Simulation summary

Mo [Pm-3n] was studied in DFT (PBEsol), where its lowest zone-center optical phonon frequency (negative if imaginary) equals 121.9 cm⁻¹, its mean coefficient of linear thermal expansion at T = 300 K equals 4.904 ×10⁻⁶ K⁻¹, its Grüneisen parameter at 300 K equals 1.598, its isobaric heat capacity at 300 K equals 23.93 J/(mol K) and its entropy at 298.15 K equals 30.18 J/(mol K). In experiments on Mo (Im-3m), the Grüneisen parameter is 1.52, the heat capacity is 24.5 J/(mol K) (273 to 373 K, mean over range) and the standard entropy is 28.7 J/(mol K) (298.15 K, evaluated compilation). In experiments on Mo (phase not stated), the linear thermal expansion coefficient is 5 10⁻⁶/K (323 to 723 K, rod sample of coating material, dilatometry).
Within PBEsol+DMFT, the Ir-Rh compound Ir5Rh4 [I4/mmm, No. 139] is found to have an electronic specific heat coefficient of 22.968 mJ/(mol K²).
the Pt-Co-Al compound PtCo5Al6 [Cmmm, No. 65] was studied in PBEsol+DMFT, where its electronic specific heat coefficient equals 38.22 mJ/(mol K²).
nickel gold sulfide (NiAuS2) [P6_3/mmc, No. 194] was studied in r2SCAN meta-GGA, where its E_hull equals 0.0 meV atom⁻¹, its cohesive energy E_c equals 3.84 eV atom⁻¹, its electronic DOS g(E_F) equals 0.38 per eV per atom, its Sommerfeld constant without mass enhancement equals 3.56 mJ/(mol K²), its ρ_calc equals 7.56 g cm⁻³ and its energy of formation including the spin-orbit interaction equals -0.335 eV atom⁻¹.